* ordered Rb$_{0.5}$Li$_{0.5}$CeS$_2$ [Cmcm, no. 63], temp. 600 K: r2SCAN+rVV10 cubic-to-harmonic force ratio in percent at classical thermal displacements 27, 4ph percentage of the scattering rate of heat-carrying modes 18, percentage of lattice thermal conductivity from wave-like tunnelling 13
* CuCl-IV: r²SCAN computed E$_g$^dir 0.85 eV [expt.: CuCl (sphalerite, F-43m): band gap = 3.4 eV (4.2 K, direct)]
* Pt$_3$Ag$_2$ [R$\bar{3}$m, no. 166]: r²SCAN computed electronic band gap 0.00 eV
* berndtite (SnS$_2$) [P$\bar{3}$m1, no. 164], F$_{S}$: r2SCAN+rVV10 with HSE06 band edges N$_{unpaired}$ (q = +1) 0.00, N$_{unpaired}$ (q = 0) 1, N$_{unpaired}$ (q = -1) 0.00
* Co3RuSb8 [P2/m]: r²SCAN density of states at the Fermi level with spin-orbit coupling 0.21 per eV per atom
* parkerite-type Rh$_3$Bi$_2$S$_2$, neutral V$_{S}$, S-rich growth conditions: r²SCAN unrelaxed defect formation energy 2.87 eV, net magnetic moment change Δμ 0.0 μB
* Sr$_2$Pd$_3$Au [R$\bar{3}$m, no. 166]: r²SCAN CIELAB lightness 81, a* (CIELAB colour) -3, yellowness (b*) 8, chroma C* 9
* Cu3FeO6 [Cmmm]: HSE maximum absolute site-projected moment within Fe spheres 4.03 μB, maximum absolute site-projected moment within Cu spheres 1.07 μB, maximum absolute site-projected moment within O spheres 0.26 μB
* Cu$_{0.625}$Ag$_{0.375}$AlTe$_2$ [I$\bar{4}$2d, no. 122], substitutionally disordered alloy: r2SCAN+rVV10 ΔE$_{mix}$ 5.6 meV atom⁻¹, solid-solution interaction parameter W 0.096 eV per shared site, ρ 5.34 g/cm^3, unit-cell volume increase over the Vegard value -0.1 %
* AgAlSnSe4 [I-4]: r2SCAN + spin-orbit coupling thermopower S (undoped, T = 900 K) -672 μV K⁻¹
* La$_2$Mg$_3$Pd$_2$Al [Cm, no. 8]: r²SCAN compression modulus 62 GPa
* CaCo$_2$Sn$_2$ [I4/mmm, no. 139], (1 0 0)-oriented surface, 6.3 Å thin film: GGA-PBEsol workfunction 3.63 eV
* CsAuO2 [C2/m]: optB86b-vdW V/N 20.3 Å³/atom
* TiO$_2$ glass, Ag$_{i}$: HSE (remark: this method failed its lab check; a learned potential made the glass) standard deviation of the thermodynamic transition level ε(+2/+1) with respect to the VBM, over sites 0.18 eV
* Ir2Si [Pnma]: r²SCAN average linear thermal expansivity at T = 300 K 7.0 10⁻⁶/K, mean CLTE, 300 K to 1000 K 7.5 10⁻⁶/K, mean linear CTE at 300 K (full QHA) 7.3 10⁻⁶/K, electronic contribution to the thermal expansion coefficient 0.1 10⁻⁶/K, Grüneisen parameter γ at 300 K 2.18, rate of pressure rise with temperature at constant volume at 300 K 6.2 MPa/K [expt.: linear thermal expansion coefficient = 9.37 10⁻⁶/K (powder, 298 to 1373 K, high-temperature X-ray diffraction)]
* Sr$_2$Fe$_2$P$_2$N [C2/m, no. 12]: r²SCAN V/N 18.4 Å³/atom
* MgZn2-type TmRe$_2$: r²SCAN closest Re–Re contact distance 2.61 angstrom, Tm–Re nearest-neighbor distance 3.11 angstrom
* SrGa$_2$Te$_4$ [I422, no. 97]: r2SCAN + spin-orbit coupling (remark: The undoped crystal's own electrons and holes change the coefficient by 10 μV/K or more up to 10¹⁸ per cm³ at 600 K and up to 10¹⁹ at 900 K, and the second set's often at heavier doping and lower temperature too. Those values, of which some even have their sign reversed, hang on the gap, and on giving electrons and holes the same relaxation time. r2SCAN usually makes a gap too narrow. HSE06 gives these bands a gap of 0.71 eV) intrinsic conductivity per unit relaxation time (σ/τ) at T = 300 K 0.00056 ×10¹⁸ per Ω m s, intrinsic conductivity per unit relaxation time (σ/τ) at T = 600 K 0.073 ×10¹⁸ per Ω m s, intrinsic conductivity per unit relaxation time (σ/τ) at T = 900 K 0.49 ×10¹⁸ per Ω m s
* V$_5$Si$_3$ [C2/m, no. 12]: r²SCAN ρ 5.39 g/cm^3, energy relative to competing phases 49 meV atom⁻¹, atomization energy per atom 5.24 eV per atom, density of states at the Fermi level 0.59 per eV per atom [expt.: V5Si3 (I4/mcm): density = 5.27 g/cm³ (specific gravity)]
* Ba3ScP3 [Pnma]: r2SCAN+rVV10 computed E$_g$^dir 1.38 eV
* BaMgGa [P4/nmm, no. 129]: LAK density of states within about 0.2 eV of the Fermi energy 0.661 states/eV per atom
* Ti$_6$C$_3$S$_2$ [C2/m, no. 12], (100) biaxial strain, ε = +1%: PBEsol+DMFT maximum long-time d-shell magnetic moment in the paramagnetic phase 0.096 μB, largest instantaneous d-shell magnetic moment 1.560 μB, quasi-particle mass in units of the bare band mass 1.141
* C22H18O6 [C2]: r2SCAN+rVV10 V/N 9.0 Å³/atom [expt.: volume = 9.53 Å³/atom (110 K, diffraction)]
* LiMg(NH$_3$)$_2$(BH$_4$)$_3$ [P6$_3$/m, no. 176]: r²SCAN modulus of rigidity 9.2 GPa, E-modulus 23.5 GPa, Poisson ratio 0.28, ρ 0.89 g/cm^3, B 17.6 GPa, elastic anisotropy index Aᵁ 0.24